Simulation summary

rhombohedral BiFeO3 (R3c), +2% biaxial strain in the (10-10) plane; PET-OMat-S (machine-learned potential); lowest zone-center optical phonon frequency (negative if imaginary): 77.88 cm-1
LiRh2Al (Fm-3m); HSE06; lowest zone-center optical phonon frequency (negative if imaginary): 194.9 cm-1
HgPbF6 (R-3); vdW-DF2; lowest zone-center optical phonon frequency (negative if imaginary): 65.20 cm-1
TiMnPt2 (I4/mmm); r2SCAN; lowest zone-center optical phonon frequency (negative if imaginary): 96.39 cm-1
LiH2N (P-421m); r2SCAN+D3(BJ); lowest zone-center optical phonon frequency (negative if imaginary): 231.3 cm-1
Tl3AsSe3 (R3m), at 1 GPa; PET-MAD-S 1.6 (machine-learned potential); lowest zone-center optical phonon frequency (negative if imaginary): 26.52 cm-1
Ta2Re2S7Se (P3m1); rVV10; lowest zone-center optical phonon frequency (negative if imaginary): 14.78 cm-1
ZrIrCoAl (F-43m); PET-OMat-S (machine-learned potential); lowest zone-center optical phonon frequency (negative if imaginary): 155.7 cm-1
BaCuIn (P-6m2); PET-MAD-S 1.6 (machine-learned potential); lowest zone-center optical phonon frequency (negative if imaginary): 81.22 cm-1
AgAu3Ga4O8 (R-3m); MACE-MPA-0 (machine-learned potential); lowest zone-center optical phonon frequency (negative if imaginary): 60.05 cm-1
ScAsSe3 (P21/m); PBEsol; lowest zone-center optical phonon frequency (negative if imaginary): 53.14 cm-1
LaCu2BiO2Se2 (P4mm), +1.5% biaxial strain in the (100) plane, other dimensions held; HSE06; lowest zone-center optical phonon frequency (negative if imaginary): 18.56 cm-1
La2Rh (P-3m1); PBEsol; lowest zone-center optical phonon frequency (negative if imaginary): 69.01 cm-1; basal-plane ρe-ph at 300 K: 51.68 micro-ohm cm; c-axis ρe-ph at 300 K: 65.48 micro-ohm cm; electron-phonon coupling strength λ: 0.762; electronic mean free path at T = 300 K: 2.809 nm
Ti6SeO5 (P-62m), +1% biaxial strain in the (10-10) plane; PBEsol; lowest zone-center optical phonon frequency (negative if imaginary): 166.8 cm-1
Ga2TeS (P63mc), +2.4% biaxial strain in the (0001) plane; rVV10; lowest zone-center optical phonon frequency (negative if imaginary): 17.11 cm-1
BiAsSe3 (R3m), at 1 GPa; r2SCAN+D3(BJ); lowest zone-center optical phonon frequency (negative if imaginary): 38.22 cm-1
NaSnGaF6 (P3), on the lattice of InSnGaF6; r2SCAN+rVV10; lowest zone-center optical phonon frequency (negative if imaginary): 64.05 cm-1
SiC (Imm2); MEAM (force field); lowest zone-center optical phonon frequency (negative if imaginary): 341.9 cm-1
YAlO3 (Imma), -3% uniaxial strain along [100]; r2SCAN; lowest zone-center optical phonon frequency (negative if imaginary): 87.62 cm-1; relative permittivity εr (electronic contribution, averaged over directions): 3.938; orientationally averaged refractive index in the long-wavelength limit: 1.984 [experiment: unstrained YAlO3 (Pnma): refractive index = 1.938 (at 589 nm); unstrained YAlO3 (orthorhombic distorted perovskite (Pbnm), Pnma): electronic permittivity = 3.677 (single crystal, along a, 300 K, spectroscopic ellipsometry)]
Ca3W2N6 (I4/mmm), -3.6% biaxial strain in the (001) plane, other dimensions held; PET-MAD-S 1.6 (machine-learned potential); lowest zone-center optical phonon frequency (negative if imaginary): 69.02 cm-1
Pt3Ag2Cu (P-3m1), -2% uniaxial strain along [11-20]; EAM (force field); lowest zone-center optical phonon frequency (negative if imaginary): 33.28 cm-1
Y2Fe4Si3Ge (Amm2), +2.4% biaxial strain in the (001) plane; PBEsol; lowest zone-center optical phonon frequency (negative if imaginary): 121.3 cm-1
SnSi4 (I-4m2), on the lattice of GeSi4; PBEsol; lowest zone-center optical phonon frequency (negative if imaginary): 44.25 cm-1
TiTaZrAl5 (P4/mmm); PET-OMat-S (machine-learned potential); lowest zone-center optical phonon frequency (negative if imaginary): 124.7 cm-1